DFT results

[r2SCAN] lithiophilite (MnLiPO4): spin moment of Mn = 4.20 μB [experiment: ordered moment 4.29 μB (olivine, for Mn)]
[revPBE+D3] Cu2MnIn in Fm-3m: spin moment of Mn = 3.54 μB
[RPBE] cubic perovskite MnTlCl3: spin moment of Mn = 4.37 μB [experiment: MnTlCl3 (phase not stated): ordered moment 4.7 μB (for Mn, 4.2 K, neutron diffraction)]
[revPBE+D3] α-Mn2O3 in No. 61 (remark: D3 may have made this false): spin moment of Mn = 3.23 μB [experiment: ordered moment 4.2 μB (for Mn, 2 K, neutron powder diffraction)]
[optB88-vdW] sursassite (Mn2Al3Si3O14H3): spin moment of Mn = 4.17 μB
[optB88-vdW] L10 PtMn: spin moment of Mn = 3.67 μB [experiment: ordered moment 4.3 μB (tetragonal, for Mn, 290 K)]
[revPBE+D3] trigonal Nb2Mn4O9 in No. 165 (remark: D3 may have made this false): spin moment of Mn = 3.96 μB [experiment: ordered moment 5 μB (for Mn, approximate, neutron diffraction)]
[HSE06+D3] tetragonal Sn2Mn in No. 140: spin moment of Mn = 3.89 μB [experiment: ordered moment 2.3 μB (tetragonal, for Mn, neutron diffraction)]